Calculated properties

V₁₀Ge₇ (P3̄1m), aluminum substituting for germanium (Al(Ge)) (6-fold site), 7.14% Al doping by r2SCAN => a-axis lattice constant 7.349 Å, cell parameter along the c axis 5.023 Å, average distance from the dopant site to its 6 nearest neighbors 2.414 Å, change in cell volume per atom -0.051 %
MgNdPO (R3̄m) by PBEsol => a-axis lattice constant 4.047 Å, cell parameter along the c axis 30.91 Å, volumetric mass density 4.897 g/cc, ⟨dNN⟩ 2.384 Å, shortest Mg–X distance (X in the first shell) 2.474 Å, distance from Mg to its farthest first-shell neighbor 2.994 Å
CrCuTe₂ (R3̄m), at p = 8 GPa by PBEsol => a-axis lattice constant 3.475 Å, cell parameter along the c axis 23.88 Å, volumetric mass density 7.396 g/cc, ⟨dNN⟩ 2.429 Å, shortest Cu–X distance (X in the first shell) 2.385 Å, distance from Cu to its farthest first-shell neighbor 2.385 Å
Nb6MoCr (I4/mmm) by PBEsol => a-axis lattice constant 4.505 Å, cell parameter along the c axis 12.93 Å, volumetric mass density 8.926 g/cc, ⟨dNN⟩ 2.747 Å, minimum interatomic distance 2.730 Å
AlB2-type MnB2 (P6/mmm) by revPBE => a-axis lattice constant 3.013 Å, cell parameter along the c axis 2.976 Å [observed: a = 3.007, c = 3.037 Å (diffraction)]
Co5Si3 (Cmmm) by r2SCAN => a-axis lattice constant 6.306 Å, lattice constant b 7.219 Å, cell parameter along the c axis 3.621 Å, volumetric mass density 7.634 g/cc, ⟨dNN⟩ 2.334 Å
HgCdTe₂ (P3m1), zinc substituting for mercury (Zn(Hg)) (site 2 of 2), 1 of 8 replaced by r2SCAN => a-axis lattice constant 4.614 Å, cell parameter along the c axis 15.14 Å, average distance from the dopant site to its 4 nearest neighbors 2.689 Å, change in cell volume per atom -1.346 %
IrCaSr₃O₆ (R3̄c), chlorine substituting for oxygen (Cl(O)), 1 of 24 replaced by r2SCAN => a-axis lattice constant 9.805 Å, cell parameter along the c axis 11.55 Å, average distance from the dopant atom to the nearest neighboring atom 2.335 Å, change in cell volume per atom 2.248 %
TiZrHfO₆ (P3m1) by r2SCAN => a-axis lattice constant 3.541 Å, cell parameter along the c axis 8.538 Å, volumetric mass density 7.407 g/cc, ⟨dNN⟩ 2.113 Å
pyrite-type PtAs₂ by vdW-DF3-opt2 => a-axis lattice constant 6.029 Å [observed: a = 5.97 Å (cP12)]
ZnSiO₃ ilmenite, indium substituting for zinc (In(Zn)), 1 of 8 replaced by r2SCAN => a-axis lattice constant 4.773 Å, cell parameter along the c axis 14.16 Å, average distance from the dopant site to its 3 nearest neighbors 2.122 Å, change in cell volume per atom 3.874 %
SnHfS₂Te₂ (P3̄m1), +1% (0001) biaxial strain by r²SCAN+D3(BJ) => a-axis lattice constant 3.836 Å, cell parameter along the c axis 12.55 Å, volumetric mass density 6.398 g/cc, ⟨dNN⟩ 2.740 Å, shortest Te–X distance (X in the first shell) 2.856 Å, distance from Te to its farthest first-shell neighbor 2.856 Å
PdSe (P42/mbc) by rVV10 => a-axis lattice constant 11.900 Å, cell parameter along the c axis 7.168 Å [observed: a = 11.565, c = 6.998 Å]
brucite Mg(OH)2 (P-3m1) by revPBE+D3 => a-axis lattice constant 3.162 Å, cell parameter along the c axis 4.562 Å [observed: a = 3.13, c = 4.74 Å (brucite)]
MgZrIrAl (F-43m) by r2SCAN => a-axis lattice constant 6.420 Å, volumetric mass density 8.403 g/cc, ⟨dNN⟩ 2.780 Å, minimum interatomic distance 2.780 Å
ZnTi₂N MAX phase by r2SCAN => a-axis lattice constant 3.004 Å, cell parameter along the c axis 13.32 Å, volumetric mass density 5.588 g/cc, ⟨dNN⟩ 2.252 Å
GaZnTiZr (I4̄m2), -1.2% (001) biaxial strain by r2SCAN => a-axis lattice constant 4.128 Å, cell parameter along the c axis 7.867 Å, volumetric mass density 6.791 g/cc, ⟨dNN⟩ 2.851 Å, shortest Ga–X distance (X in the first shell) 2.851 Å, distance from Ga to its farthest first-shell neighbor 2.919 Å
Sr-åkermanite (MgSr₂Si₂O₇) by revTPSS => a-axis lattice constant 8.048 Å, cell parameter along the c axis 5.177 Å [observed: a = 8.011, c = 5.164 Å (293 K, diffraction)]
BaH₂TeO₂F₄ (Pmn2₁) by HSE06 => a-axis lattice constant 8.338 Å, lattice constant b 7.138 Å, cell parameter along the c axis 4.719 Å, volumetric mass density 4.433 g/cc, ⟨dNN⟩ 1.709 Å, minimum interatomic distance 0.974 Å [observed: a = 7.501, b = 8.652, c = 4.214 Å (300 K, X-ray diffraction, on the paper's own axes)]
ReK₂H₉ (P6̄2m) by r²SCAN+rVV10 => a-axis lattice constant 9.429 Å, cell parameter along the c axis 5.443 Å [observed: a = 9.585, c = 5.532 Å (powder, synchrotron X-ray diffraction)]
orthorhombic ZrCaO₃ (Pnma), tantalum substituting for calcium (Ta(Ca)), 25% Ta doping by HSE06 => a-axis lattice constant 5.799 Å, lattice constant b 7.786 Å, cell parameter along the c axis 5.547 Å, change in cell volume per atom -2.526 %
Mg₄SSe₃ (Pmn2₁), phosphorus substituting for sulfur (P(S)), 1 of 4 replaced by r2SCAN => a-axis lattice constant 8.413 Å, lattice constant b 7.255 Å, cell parameter along the c axis 6.691 Å, average distance from the dopant site to its 4 nearest neighbors 2.540 Å, change in cell volume per atom 0.670 %
AgSc₂ (I4/mmm) by r2SCAN => a-axis lattice constant 3.319 Å, cell parameter along the c axis 11.97 Å, volumetric mass density 4.981 g/cc, ⟨dNN⟩ 2.958 Å
CsRbPtC2 (P3m1) by HSE06 => a-axis lattice constant 5.585 Å, cell parameter along the c axis 5.221 Å, volumetric mass density 5.151 g/cc, ⟨dNN⟩ 2.208 Å, minimum interatomic distance 1.260 Å
Mg₂PbSnSe₂Te₂ (P3m1), -1% (0001) biaxial strain by HSE06 => a-axis lattice constant 4.215 Å, cell parameter along the c axis 16.39 Å, volumetric mass density 5.186 g/cc, ⟨dNN⟩ 2.753 Å, shortest Mg–X distance (X in the first shell) 2.553 Å, distance from Mg to its farthest first-shell neighbor 2.926 Å
Sc2Co2Si (Immm) by r2SCAN => a-axis lattice constant 3.756 Å, lattice constant b 5.099 Å, cell parameter along the c axis 7.827 Å, volumetric mass density 5.226 g/cc, ⟨dNN⟩ 2.466 Å, minimum interatomic distance 2.309 Å
ZnPbS₂ (R3̄m), at p = 1.5 GPa by r2SCAN => a-axis lattice constant 3.833 Å, cell parameter along the c axis 19.43 Å, volumetric mass density 6.786 g/cc, ⟨dNN⟩ 2.666 Å
RuFe2ZnC (P4/mmm), at 15 GPa by PBEsol => a-axis lattice constant 3.683 Å, cell parameter along the c axis 3.902 Å, volumetric mass density 9.102 g/cc, ⟨dNN⟩ 2.016 Å, shortest C–X distance (X in the first shell) 1.842 Å, distance from C to its farthest first-shell neighbor 1.951 Å
CoPS₃ (C2/m) by BLYP (remark: it relaxed far from the starting structure) => a-axis lattice constant 5.916 Å, lattice constant b 10.245 Å, cell parameter along the c axis 13.080 Å, unit cell parameter beta 100.82 ° [observed: a = 5.844, b = 10.127, c = 6.562 Å (monoclinic C2/m, diffraction, on the paper's own axes)]
SrBaGeAs₂ (P2₁), +0.75% (001) biaxial strain by r2SCAN => a-axis lattice constant 7.630 Å, lattice constant b 9.601 Å, cell parameter along the c axis 8.618 Å, volumetric mass density 4.902 g/cc, ⟨dNN⟩ 2.723 Å, shortest Ba–X distance (X in the first shell) 3.245 Å
Rh21NiPt2 (Immm) by r2SCAN => a-axis lattice constant 5.383 Å, lattice constant b 7.599 Å, cell parameter along the c axis 16.14 Å, volumetric mass density 13.13 g/cc, ⟨dNN⟩ 2.668 Å
alpha-Ta by r2SCAN => a-axis lattice constant 3.308 Å, volumetric mass density 16.60 g/cc, ⟨dNN⟩ 2.865 Å, mean Ta–neighbor distance (8 nearest neighbors) 2.865 Å [observed: a = 3.303 Å (cubic), density = 16600 kg/m³, or 16.6 g/cm³ (at STP)]